crystal; space group; case; method; remark; result; experiment
δ-Ni2Al3; -; -; r2SCAN meta-GGA; -; mean atomic volume 13.5 Å3/atom; -
MgCd3Se4; P-43m; interstitial H; r2SCAN+rVV10 with HSE06 band edges; -; "E(+1/−1) - E_VBM 1.64 eV; E_CBM - E(+1/−1) 0.40 eV"; -
ordered SrSe0.75S0.25; #166; at 300 kelvin; r2SCAN+rVV10; -; "cubic anharmonic force as a percentage of the harmonic force at classical thermal displacements 19; percent 4-phonon contribution to τ⁻¹ of heat-carrying phonons 12; coherences' conductivity κC as a percentage of total lattice thermal conductivity 2"; -
Hf2GeN; #194; (11-20) surface plane, d_slab = 8.0 Å; BEEF-vdW; -; N(E) within ~0.2 eV of EF 0.466 states/eV per atom; -
Na2HgSnSe4; #82; wavelength: 470, thickness: 500, diameter: 20, bias: 1.2, gap: HSE06, bands: semilocal; a photodiode's simulation (drift-diffusion, with HSE06's gap and AMSET on r2SCAN's bands); -; "quantum efficiency η at λ = 470 nm 99 %; saturation current density J_sat 2847.1 A/cm²"; -
CdZn3O4; Cmcm; (110) surface; r2SCAN meta-GGA; -; surface IP 5.56 eV; -
tantalum disilicide (10-10) deposited on HgCdO2(100); -; -; r2SCAN+rVV10; this method failed a lab check: work of separation; interfacial work of separation 3.25 J/m^2; -
PdCu4Bi; F-43m; -; PET-OMAD-S (machine-learned potential); without LO-TO splitting; maximum zone-center phonon frequency (no LO-TO splitting) 296 cm⁻¹; -
Cu3VTeS3; R3m; electrons; r2SCAN + spin-orbit coupling; The undoped crystal's own electrons and holes change the coefficient by 10 μV/K or more up to 10¹⁸ per cm³ at 600 K and up to 10¹⁹ at 900 K, and the second set's often at heavier doping and lower temperature too. Those values, of which some even have their sign reversed, hang on the gap, and on giving electrons and holes the same relaxation time. r2SCAN usually makes a gap too narrow. HSE06 gives these bands a gap of 1.56 eV; "thermopower at 600 K for a doping level of 1e+18 cm⁻³ -764 μV/K; thermopower at 600 K for a doping level of 1e+19 cm⁻³ -581 μV/K; thermopower at 600 K for a doping level of 1e+20 cm⁻³ -384 μV/K; thermopower at 600 K for a doping level of 1e+21 cm⁻³ -195 μV/K"; -
Rb2CdBr3Cl; #71; -; r2SCAN+rVV10; -; "EFG tensor eigenvalue Vzz for Rb -0.95 ×10²¹ V/m²; EFG asymmetry parameter η at the Rb site 0.40; absolute value of the nuclear quadrupole coupling constant of rubidium 3.08 MHz; frequency of the uppermost Rb NQR line 1.58 MHz; EFG tensor eigenvalue Vzz for Cd -2.63 ×10²¹ V/m²; EFG asymmetry parameter η at the Cd site 0.37"; -
HfGeS; #129; -; r2SCAN meta-GGA; -; absorptive part ε2 of the interband dielectric function averaged from 800 to 2500 nm 7.7; -
Y2CrO6; #15; n-type carriers; r2SCAN + spin-orbit coupling; The electrons are so heavy that they may hop rather than move in bands, which the calculation assumes; "thermopower at 300 K for a doping level of 1e+18 cm⁻³ -719 μV/K; thermopower at 300 K for a doping level of 1e+19 cm⁻³ -521 μV/K; thermopower at 300 K for a doping level of 1e+20 cm⁻³ -324 μV/K; thermopower at 300 K for a doping level of 1e+21 cm⁻³ -141 μV/K"; -
LaCeF6; Amm2; -; r2SCAN+U; -; "E above hull 20 meV/atom; ρ 6.01 g/cc"; -
TiWMn; #107; biaxially strained by -1% in the (110) plane; r2SCAN meta-GGA; -; mean atomic volume 13.9 Å3/atom; -
C6H7N3O; #15; -; r2SCAN+rVV10; -; computed direct band gap 3.07 eV; -
yttrium monotelluride contact to cadmium telluride (001); -; -; r2SCAN meta-GGA; -; interface energy -0.44 J/m^2; -
Mn2GeO4; Pbam; -; r2SCAN+U; -; "O 2p orbital occupancy per atom 5.1; occupied O 2p band center relative to the valence band maximum -4.41 eV"; -
rhombohedral Al4C3; -; -; MACE-MPA-0+D3(BJ) (machine-learned potential); -; mean atomic volume 11.4 Å3/atom; volume 11.42 Å³/atom (diffraction)
CuNiTeO6; #102; -; r2SCAN+U; -; total magnetic moment per atom 0.11 μB per atom; -
MgFe2F6; #58; -; r2SCAN+U and HSE06; has imaginary modes; "clamped-ion dielectric permittivity ε(∞) 2.17; RI 1.47; double refraction 0.030; below-gap reflectance 0.037; electronic polarizability αe 7.52 Å³ per formula unit; maximum polar-mode LO frequency ωLO 563 cm⁻¹"; -
CsRbCu2S2; P21/m; -; r2SCAN+rVV10 shifted to the HSE06 gap; -; "n (E ∥ c, λ = 589 nm) 1.86; n(589 nm) for E ⊥ bc 2.09; real part of the refractive index for E ∥ b at 589 nm 2.51"; -
Ba2LaTaO6; #14; barium-site potassium; r2SCAN with HSE06 band edges; -; "no. of unpaired electrons for defect charge +1 0.00; no. of unpaired electrons for defect charge 0 1; no. of unpaired electrons for defect charge -1 0.00"; -
HgCd2Te2Se; #36; selenium vacancy defect; HSE06 hybrid DFT; -; "E(+2/0) - E_VBM 0.64 eV; E_CBM - E(+2/0) 0.37 eV"; -
C21H15F2NO; #4; -; r2SCAN+rVV10; -; "N 2p orbital occupancy per atom 3.5; occupied N 2p band center relative to the valence band maximum -3.30 eV; F 2p orbital occupancy per atom 5.2; occupied F 2p band center relative to the valence band maximum -5.50 eV"; -